DFT results

When non-crystalline Hf-O-N (N/(N+O) = 0.39) is calculated with r2SCAN+rVV10 (remark: a learned potential made the glass), the S_vib at room temperature is 2.49 k_B per atom and the ZPE is 67.6 meV/atom.

When Co2N (space group Pnnm) is calculated with DFT (r2SCAN), the V(300 K) is 9.33 A^3/atom, the ρ(300 K) is 7.82 g/cm^3, the bulk modulus without zero-point or thermal effects is 191 GPa, the bulk modulus K at T = 0 K is 182 GPa, the bulk modulus K at room temperature is 174 GPa and the constant-pressure heat capacity at room temperature is 65.4 J/(mol K). When it is measured, the volume is 9.52 Å³/atom (diffraction) and the density is 7.66 g/cm³ (X-ray density).

When SrPd4In2Al (space group R-3m) is calculated with DFT (r2SCAN), the energy above the convex hull is 79 meV/atom, the atomization energy per atom is 4.02 eV per atom, the total density of states (TDOS) at EF is 0.44 per eV per atom, the band value of the electronic specific heat coefficient is 8.32 mJ/(mol K²) and the calculated density is 8.05 g/cm^3.

We ran DFT (r2SCAN) on MgCu2Au6 (space group C2/m) and found that its energy above the convex hull is 43 meV/atom, its atomization energy per atom is 3.50 eV per atom, its total density of states (TDOS) at EF is 0.26 per eV per atom, its band value of the electronic specific heat coefficient is 5.40 mJ/(mol K²), its calculated density is 15.22 g/cm^3 and its energy of formation including the spin-orbit interaction is -0.175 eV per atom.

When Hg3Rb2Se4 (space group Ibam, No. 72) is calculated with r2SCAN+rVV10, the vibrational entropy at 50 K is 126.0 J/(mol K), the vibrational entropy at 100 K is 242.1 J/(mol K), the vibrational entropy at 200 K is 382.5 J/(mol K), the vibrational entropy at 298 K is 468.9 J/(mol K), the vibrational entropy at 600 K is 624.6 J/(mol K) and the vibrational entropy at 1000 K is 738.9 J/(mol K).

We ran DFT (PBEsol) on AlAgTe2 (space group P-4m2, No. 115) and found that its softest optical mode frequency at q = 0 (negative if unstable) is 39.26 cm⁻¹, its mean coefficient of linear thermal expansion at room temperature is 4.950 ppm/°C, its Grüneisen γ(300 K) is 0.569, its Cp at room temperature is 94.84 J/(mol K) and its entropy at 298.15 K is 166.68 J/(mol K).

We ran DFT (r2SCAN) on Ga2WTi8 (space group C2/m, No. 12) and found that its energy above the convex hull is 54 meV/atom, its atomization energy per atom is 4.85 eV per atom, its total density of states (TDOS) at EF is 0.84 per eV per atom, its band value of the electronic specific heat coefficient is 21.8 mJ/(mol K²), its calculated density is 6.46 g/cm^3 and its energy of formation including the spin-orbit interaction is -0.204 eV per atom.

When SnLa2Si2 (space group Cmmm, No. 65) is calculated with DFT (r2SCAN), the energy above the convex hull is 8 meV/atom, the atomization energy per atom is 4.88 eV per atom, the total density of states (TDOS) at EF is 0.55 per eV per atom, the band value of the electronic specific heat coefficient is 6.45 mJ/(mol K²), the calculated density is 5.89 g/cm^3 and the energy of formation including the spin-orbit interaction is -0.790 eV per atom.

We ran DFT (r2SCAN) on SnAl2Sc5 (space group I4/mcm, No. 140) and found that its energy above the convex hull is 30 meV/atom, its atomization energy per atom is 4.31 eV per atom, its total density of states (TDOS) at EF is 0.62 per eV per atom, its band value of the electronic specific heat coefficient is 11.60 mJ/(mol K²), its calculated density is 3.75 g/cm^3 and its energy of formation including the spin-orbit interaction is -0.489 eV per atom.

We ran DFT (r2SCAN) on half-Heusler CoZrAs and found that its isochoric heat capacity CV at T = 50 K is 11.4 J/(mol K), its isochoric heat capacity CV at T = 100 K is 39.3 J/(mol K), its isochoric heat capacity CV at T = 200 K is 62.4 J/(mol K), its isochoric heat capacity CV at T = 298 K is 69.0 J/(mol K), its isochoric heat capacity CV at T = 600 K is 73.2 J/(mol K) and its isochoric heat capacity CV at T = 1000 K is 74.4 J/(mol K).

We ran PBEsol+DMFT on ScTiB4 (space group P6/mmm) and found that its electronic specific heat coefficient is 3.714 mJ/(mol K²).

We ran r2SCAN+rVV10 on HfAg3NaSe4 (space group P-43m, No. 215) and found that its vibrational entropy at 50 K is 81.9 J/(mol K), its vibrational entropy at 100 K is 176.4 J/(mol K), its vibrational entropy at 200 K is 308.7 J/(mol K), its vibrational entropy at 298 K is 394.2 J/(mol K), its vibrational entropy at 600 K is 548.1 J/(mol K) and its vibrational entropy at 1000 K is 661.5 J/(mol K).